Computed values

Q: What does HSE06 hybrid DFT give for Ag2 Ga1 In1 Se2 Te2 [P1]?
A: The computed band gap is 1.07 eV.

Q: What does HSE06 hybrid DFT give for lanthanum copper tin selenide (LaCuSnSe$_3$) [Cmcm]?
A: The computed band gap is 1.78 eV.

Q: What does DFT (PBEsol) give for Cs3 F1 I2 [P-3m1]?
A: The computed band gap is 3.73 eV.

Q: What does LAK give for Br4 Cd1 Cl2 Ir1 Rb1 [C2]?
A: The computed band gap is 2.44 eV.

Task: estimate the DFT (PBEsol) result for Mo1 O8 Si1 Y2 [I-4] (+1.2% biaxial strain in the (001) plane).
Answer: computed band gap 2.36 eV

As measured, As1 Cl1 Hg3 S4 (P63mc) has a band gap of 2.41 eV (optical absorption).
Task: estimate the r2SCAN+rVV10 result for As1 Cl1 Hg3 S4 [P6$_3$mc].
Answer: computed band gap 1.66 eV

Task: estimate the r2SCAN+U result for rubidium plutonium chloride (RbPu$_2$Cl$_5$) [I4/mcm].
Answer: computed band gap 0.39 eV

Task: estimate the r2SCAN+rVV10 result for potassium manganese sulfide (K$_5$Mn$_2$S$_6$) [C2/c].
Answer: computed band gap 0.06 eV

Task: estimate the HSE06 hybrid DFT result for Ge6 Se5 Te1 [C2/m].
Answer: computed band gap 0.40 eV

In the lab, CsSnCl3 (Pm-3m) shows a band gap of 2.83 eV (cubic perovskite, powder, 300 K, UV-visible diffuse reflectance).
Task: estimate the HSE06 hybrid DFT result for cubic CsSnCl3 [Pm-3m].
Answer: computed band gap 1.44 eV

Task: estimate the HISS result for Ge1 In1 N2 Ti4 [P-6m2].
Answer: computed band gap 0.00 eV

Q: What does HSE06 hybrid DFT give for Na3Ac2USe6 [C2/m, #12]?
A: The computed band gap is 1.08 eV.

Task: estimate the HSE06 hybrid DFT result for NdCuTe2 [P21/c] (remark: 4f levels left out).
Answer: computed band gap 1.13 eV

Task: estimate the HSE06 hybrid DFT result for C$_8$H$_{16}$Mn$_3$N$_6$O$_{16}$ [P-1].
Answer: computed band gap 3.70 eV

Q: What does r2SCANh give for ordered In$_{0.9375}$Al$_{0.0625}$Sb [Cm]?
A: The computed band gap is 0.63 eV.

Task: estimate the DD-PBE0 result for C$_{10}$H$_{10}$Cl$_4$N$_2$Pt [C2/m] (at 6 GPa).
Answer: computed band gap 2.76 eV

Task: estimate the r2SCAN+rVV10 result for C$_9$H$_8$ClCoN$_3$O$_3$ [Cc].
Answer: computed band gap 1.58 eV

Q: What does HSE06 hybrid DFT give for Br5 Cl1 Rb2 Tc1 [I4mm]?
A: The computed band gap is 2.66 eV.

Task: estimate the HSE06 hybrid DFT result for cobalt ruthenium nickel silicide (Co$_3$RuNi$_4$Si$_4$) [P-1] (+2% biaxial strain in the (100) plane, other dimensions held).
Answer: computed band gap 0.00 eV

Q: What does r2SCAN meta-GGA give for lanthanum magnesium nickel germanide (LaMgNi$_2$Ge$_2$) [P-3m1]?
A: The computed band gap is 0.00 eV.

Task: estimate the HISS result for the (100) face of silver sulfide (Ag$_2$S$_3$) [Fdd2] (12.0 Å film).
Answer: computed band gap 2.36 eV

Q: What does HSE06 hybrid DFT give for yttrium cobalt fluoride (YCoF$_5$) [C2/c]?
A: The computed band gap is 5.06 eV.

Q: What does r2SCAN meta-GGA give for hafnium zirconium carbide (HfZr$_2$C$_3$) [Immm]?
A: The computed band gap is 0.00 eV.

Q: What does HSE06 hybrid DFT give for C14H8Cl2O2 [P2/c]?
A: The computed band gap is 3.53 eV.